Simulation summary

crystal	space group	system	measured	theory	result
2-MnP4	P-1	-	MnP4 (monoclinic 8-layer (8L), C2/c): band gap = 0.28 eV (single crystal, thermal gap, twice the resistivity activation energy, resistivity vs temperature)	HSE06	computed minimum vertical gap between the valence and conduction bands 1.52 eV; computed band gap in the presence of spin-orbit coupling 1.52 eV
KN3O4	P21/c	-	-	HSE06	computed minimum vertical gap between the valence and conduction bands 4.53 eV
K2AgYCl6	P21/c	-	-	HSE06	computed minimum vertical gap between the valence and conduction bands 5.43 eV; computed band gap in the presence of spin-orbit coupling 5.17 eV
CsNaSn2Br6	R3	-	-	HSE06	computed minimum vertical gap between the valence and conduction bands 2.42 eV; computed band gap in the presence of spin-orbit coupling 2.08 eV; computed minimum direct band gap with spin-orbit coupling 2.18 eV
CmBS3	Pna21	-	-	HSE06	computed minimum vertical gap between the valence and conduction bands 3.34 eV; computed band gap in the presence of spin-orbit coupling 3.19 eV
Ce3O4Te	P4/mmm	-	-	HSE06	computed minimum vertical gap between the valence and conduction bands 0.45 eV
SrNiF5	P212121	-	-	HSE06	computed minimum vertical gap between the valence and conduction bands 3.09 eV
BaNb2O6	Pbam	-	BaNb2O6 (C2221): band gap = 3.77 eV (powder, diffuse reflectance), band gap = 3.84 eV (powder, diffuse reflectance)	HSE06	computed minimum vertical gap between the valence and conduction bands 4.63 eV; computed band gap in the presence of spin-orbit coupling 4.08 eV
Li2CrO4·2H2O	P212121	-	-	HSE06	computed minimum vertical gap between the valence and conduction bands 4.53 eV; computed band gap in the presence of spin-orbit coupling 4.52 eV
C6H4Cl2CoN2	Pnma	-	-	r²SCAN+rVV10	computed minimum vertical gap between the valence and conduction bands 1.62 eV
K2Sn2S5	C2/c	on the r2SCAN+rVV10 structure	-	QSGW	computed minimum vertical gap between the valence and conduction bands 3.45 eV
C4H6AgN3O3S	P-1	-	-	HSE06	computed minimum vertical gap between the valence and conduction bands 4.20 eV; computed band gap in the presence of spin-orbit coupling 4.14 eV
Li3Co3(PO4)4	P1	-	-	HSE06	computed minimum vertical gap between the valence and conduction bands 2.50 eV
ZnIn2SnO6	R3	-	-	HSE06	computed minimum vertical gap between the valence and conduction bands 3.00 eV
Cu2ZnSiTe2Se2	C2	-	-	HSE06+D3	computed minimum vertical gap between the valence and conduction bands 1.56 eV; computed band gap in the presence of spin-orbit coupling 1.41 eV; calculated density 5.74 g/cm³; energy relative to the most stable decomposition products 16 meV/atom
BaCuInF7	C2/c	-	-	HSE06	computed minimum vertical gap between the valence and conduction bands 5.42 eV